DFT results

Cr2(PO4)3 [R-3c, #167] | r2SCAN+U | lattice vibrational entropy at 50 K 24 J/(mol K) | lattice vibrational entropy at 100 K 71 J/(mol K) | lattice vibrational entropy at 200 K 180 J/(mol K) | lattice vibrational entropy at 298 K 280 J/(mol K) | lattice vibrational entropy at 600 K 510 J/(mol K) | lattice vibrational entropy at 1000 K 709 J/(mol K)
TaCrMnGa [F-43m, #216] | r²SCAN | energy above the convex hull 97 meV/atom | atomisation energy per atom 4.49 eV/atom | density of states at the Fermi level 0.03 per eV per atom | band value of the electronic specific heat coefficient 0.28 mJ/(mol K²) | mass density 10.82 g/cm^3 | formation energy with SOC -0.112 eV/atom
AuSO4 [P-1, #2] | r2SCAN+rVV10 | lattice vibrational entropy at 50 K 21.0 J/(mol K) | lattice vibrational entropy at 100 K 46.8 J/(mol K) | lattice vibrational entropy at 200 K 90.6 J/(mol K) | lattice vibrational entropy at 298 K 126.6 J/(mol K) | lattice vibrational entropy at 600 K 207.0 J/(mol K) | lattice vibrational entropy at 1000 K 276.6 J/(mol K)
La5As4S [Immm] | r2SCAN+rVV10 | energy above the convex hull 4 meV/atom | atomisation energy per atom 5.63 eV/atom | density of states at the Fermi level 0.24 per eV per atom | band value of the electronic specific heat coefficient 5.6 mJ/(mol K²) | mass density 5.96 g/cm^3
KNH2SO3 [Pbcm, #57] | r²SCAN | isochoric heat capacity C_V at T = 50 K 33.6 J/(mol K) | isochoric heat capacity C_V at T = 100 K 61.6 J/(mol K) | isochoric heat capacity C_V at T = 200 K 91.2 J/(mol K) | isochoric heat capacity C_V at T = 298 K 112.8 J/(mol K) | isochoric heat capacity C_V at T = 600 K 151.2 J/(mol K) | isochoric heat capacity C_V at T = 1000 K 172.0 J/(mol K)
BaFe(SO4)2 [P-1, #2] | r2SCAN+U | lattice vibrational entropy at 50 K 23 J/(mol K) | lattice vibrational entropy at 100 K 76 J/(mol K) | lattice vibrational entropy at 200 K 168 J/(mol K) | lattice vibrational entropy at 298 K 240 J/(mol K) | lattice vibrational entropy at 600 K 402 J/(mol K) | lattice vibrational entropy at 1000 K 540 J/(mol K)
Au [Fm-3m, #225] | PBEsol | average linear thermal expansion coefficient at room temperature 14.44 10⁻⁶/K | mode-averaged Grüneisen parameter at room temperature 3.155 | isobaric heat capacity at room temperature 25.70 J/(mol K) | entropy (298.15 K) 47.79 J/(mol K) [lab value: linear thermal expansion coefficient = 14.2 10⁻⁶/K (298 K, CRC Handbook value), Grüneisen parameter = 2.97, heat capacity = 25 J/(mol K) (fcc, 298 K), standard entropy = 47.4 J/(mol K) (298.15 K, evaluated compilation)]
ScTiP [P4/nmm, #129] | r²SCAN | energy above the convex hull 0.0 meV/atom | atomisation energy per atom 5.28 eV/atom | density of states at the Fermi level 0.65 per eV per atom | band value of the electronic specific heat coefficient 4.62 mJ/(mol K²) | mass density 4.12 g/cm^3